Calculated properties

| Compound | Symmetry | System | Theory | Remark | Calculated energy gap [eV] | lab value |
|---|---|---|---|---|---|---|
| Al3As2Sb | I-4m2 | -1.5% (001) biaxial strain | HSE06 hybrid DFT | - | 1.7 | - |
| Sr2VO4 | P-1 | - | r2SCAN+U | - | 1.0 | Sr2VO4 (I4/mmm): band gap 0.2 eV (film, optical conductivity) |
| YBO2Se | Cmc21 | +2.4% uniaxial strain along [010] | AM05 | - | 2.4 | unstrained YBO2Se (Cmc21): band gap 3.45 eV (optical) |
| Ta2PdS5 | Cmcm | - | HSE06 hybrid DFT | - | 0.5 | - |
| Cs2BaCd2Se4 | C2/m | - | DD-RSH-CAM | - | 3.1 | - |
| YCuSnSe3 | P21/m | - | HSE06 hybrid DFT | - | 1.7 | - |
| Pr4Si2O7Se3 | I41/amd | - | HSE06 hybrid DFT | 4f levels left out | 3.3 | - |
| Ti2W2Co2NiPt | Cmmm | - | DFT (PBEsol) | - | 0.0 | - |
| Ag3(PF6)Cl2 | C2/m | - | HSE06 hybrid DFT | - | 3.6 | - |
| VMoP2 | Pmc21 | - | optB88-vdW | - | 0.0 | - |
| K2TlPO4 | Imm2 | +1.5% biaxial strain in the (001) plane | HSE06 hybrid DFT | - | 5.1 | - |
| KAu2PSe4 | I222 | under an applied pressure of 1.5 GPa | HISS | - | 1.9 | - |
| Tl2CdZnF6 | Fm-3m | - | HSE06 hybrid DFT | - | 5.2 | - |
| Zr2Ti2CN3 | R3m | +1.2% uniaxial strain along [0001] | revTPSS | - | 0.0 | - |
| Hf2S3Se | Pm | - | vdW-DF-cx | - | 0.7 | - |
| MnPbF6 | P-1 | using the MnSnF6 cell parameters | HISS | - | 4.6 | - |
| AgFeO(SeO3) | P-1 | - | r2SCAN+U+rVV10 | - | 1.6 | - |
| KBC4N4 | I41/a | - | HSE06 hybrid DFT | - | 7.8 | - |
| Pb5V3O12F | P63/m | - | HSE06 hybrid DFT | - | 4.0 | - |
| YIrAsO | P4/nmm | - | HSE06 hybrid DFT | - | 0.0 | - |
| V6W | R-3 | - | r2SCAN meta-GGA | - | 0.0 | - |
| Cu2NiGe | I4/mmm | - | HSE06 hybrid DFT | - | 0.0 | - |
| In2AlAs3 | Cmc21 | - | HSE06 hybrid DFT | - | 1.2 | - |
| Ca11ThC24 | Pm | - | r2SCANh | - | 0.0 | - |
| MgZn4S5 | P3m1 | - | HSE06 hybrid DFT | - | 3.5 | - |
| MnGa2Se2S2 | P1 | - | HSE06 hybrid DFT | - | 3.0 | - |
| CaAg2TiF8 | P2/m | - | HSE06 hybrid DFT | - | 3.4 | - |
| Zn4As2Se | P3m1 | - | r2SCAN+rVV10 | - | 0.3 | - |
| Sr4AsCl5 | C2/m | - | HSE06 hybrid DFT | - | 2.9 | - |
| GeIr2Te3 | P21 | - | HSE06 hybrid DFT | - | 0.3 | - |
| beta-gallium sesquiselenide | - | - | DD-RSH-CAM with spin-orbit coupling | - | 2.5 | band gap 2.04 eV (β, 77 K, indirect, electroabsorption) |
| Rb2OsBr5Cl | I4mm | - | HSE06 hybrid DFT | - | 1.4 | - |